DFT results

Compound & Symmetry & System & observed & Theory & Remark & Result \\
\hline
CsRbMg3SiAs4 & No. 3 & - & - & PBEsol & doubtful & static dielectric constant 14 \\
LaEuZr2O7 & No. 74 & - & - & r2SCAN & - & hole mass (along a) 2.1 m_e; hole mass (along b) 14 m_e; hole mass (along c) 16 m_e \\
NaSrAlF6 & No. 33 & - & - & r2SCAN shifted to the HSE06 gap & - & onset of direct absorption at 1 per μm 9.90 eV; theoretical onset above band gap 0.33 eV; onset of direct absorption at 10 per μm 10.38 eV; direct absorption at 589 nm 0.00 per μm; efficiency of an ideal solar cell 0.5 μm thick by direct absorption 0.0 % \\
NiN4H6O4 & C2/m & - & - & revPBE0 & - & theoretical smallest direct gap 4.913 eV; median energy of the optical transitions 11.71 eV \\
KInS2 & C2/c & - & volume 27.91 Å³/atom (diffraction) & HSE06 & - & volume 29 Å³/atom \\
9R-BaMnO3 & R-3m & at 600 K & - & r2SCAN+U & - & median free path (heat carriers) 14 nm; median speed (heat carriers) 2.8 km/s; median lifetime (heat carriers) 5.2 ps \\
HfZrO4 & Pc & F on O's site next to Y on Zr's site, an ordered alloy & - & r2SCAN & - & transition level above valence band (+1/0) -0.08 eV; transition level above valence band (0/-2) 4.60 eV \\
delafossite AgInO2 & R-3m & (01-12) surface, ending in O over AgIn, from the bulk band edges & - & r2SCAN & - & surface ionization energy 5.6 eV \\
Ca2MgP2 & No. 36 & - & - & r2SCAN & - & field gradient Vzz (Mg) 0.96 ×10²¹ V/m²; field gradient's asymmetry (Mg) 0.79; quadrupole coupling size (Mg) 4.60 MHz; highest NQR line (Mg) 1.26 MHz \\
Be2Si2NAs3 & C2 & - & - & r2SCAN & - & electron effective mass 0.29 m_e \\
Ni3S2 (01-12) [R32] on top of Ag2O (110) [Pn-3m] & - & - & - & r2SCAN+rVV10 & - & shortest distance across 1.83 Å \\
Na3Np2TcN6 & No. 12 & - & - & r2SCAN & - & nearest neighbours (Np–N) 2.12 Å; nearest neighbours (Tc–N) 2.12 Å; nearest neighbours (Na–N) 2.52 Å \\
TiAl2 & I41/amd & (116) surface & - & r2SCAN & - & surface energy 1.6 J/m2 \\
Ta5Cr4Mn & No. 123 & - & - & r2SCAN & - & interband ε2 (3 eV) 26; interband ε2 (5 eV) 15 \\
Li3CmAs2 & No. 164 & - & - & r2SCAN & - & field gradient Vzz (As) 1.07 ×10²¹ V/m²; field gradient's asymmetry (As) 0.00; quadrupole coupling size (As) 8.07 MHz; highest NQR line (As) 4.03 MHz \\
Ag2SnTeS2 & No. 44 & - & - & r2SCAN + SOC & The undoped crystal's own electrons and holes change the coefficient by 10 μV/K or more up to 10¹⁹ per cm³ at 600 K and up to 10¹⁹ at 900 K, and the second set's often at heavier doping and lower temperature too. Those values, of which some even have their sign reversed, hang on the gap, and on giving electrons and holes the same relaxation time. r2SCAN usually makes a gap too narrow. HSE06 gives these bands a gap of 0.94 eV & undoped Seebeck coefficient (a, 300 K) -166 μV/K; undoped Seebeck coefficient (a, 600 K) -101 μV/K; undoped Seebeck coefficient (a, 900 K) -93 μV/K; undoped Seebeck coefficient (b, 300 K) -667 μV/K; undoped Seebeck coefficient (b, 600 K) -360 μV/K; undoped Seebeck coefficient (b, 900 K) -259 μV/K \\
TlIn3F10 & No. 51 & - & - & r2SCAN & - & electrons per atom (filled shells, Tl 6s) 1.9; band centre from the valence band top (filled shells, Tl 6s) -1.22 eV; electrons per atom (filled shells, Tl 6p) 0.4; band centre from the valence band top (filled shells, Tl 6p) -2.51 eV; electrons per atom (filled shells, In 5s) 0.4; band centre from the valence band top (filled shells, In 5s) -5.25 eV \\
K6IBr3Cl2 & No. 12 & - & - & HSE06 & - & theoretical least direct gap 5.39 eV; theoretical band gap with spin-orbit coupling 5.17 eV; theoretical least direct gap with spin-orbit coupling 5.17 eV \\
KLuS2 (10-14) [R-3m] on top of InP (110) [F-43m] & - & - & - & r2SCAN+rVV10 & - & work of separation 0.580 J/m²; shortest distance across 2.64 Å; interface dipole -1.13 eV \\
Tl3PbI5 & No. 19 & - & - & r2SCAN+rVV10 & - & mean Bader basin volume (Tl) 31.5 Å³; mean Bader basin volume (Pb) 27.1 Å³; mean Bader basin volume (I) 44.8 Å³ \\
beta-trisilicon tetranitride & - & vacancy-C pair (V(Si)–C(Si)) & - & HSE06 & the host may rearrange around C_Si–v_Si(-2); C_Si–v_Si can rearrange into a lower defect & net spin moment (charge -2) 0 μB \\
KPbO2 & No. 2 & - & - & r2SCAN & - & shear modulus 22.7 GPa; Young's modulus 56.4 GPa; Poisson ratio 0.24; density 6.51 g/cm³; hydrostatic bulk modulus 33.1 GPa; universal anisotropy index 0.88 \\
AuSn2Bi & No. 160 & - & - & r2SCAN+rVV10 & - & electrons per atom (filled shells, Bi 6s) 1.8; band centre from the Fermi level (filled shells, Bi 6s) -10.81 eV; electrons per atom (filled shells, Bi 6p) 3.1; band centre from the Fermi level (filled shells, Bi 6p) -2.75 eV \\
CaCuO2 & Cmcm & - & - & r2SCAN & - & mean field temperature 493 K; Curie Weiss temperature -379 K; magnon bandwidth 456 meV \\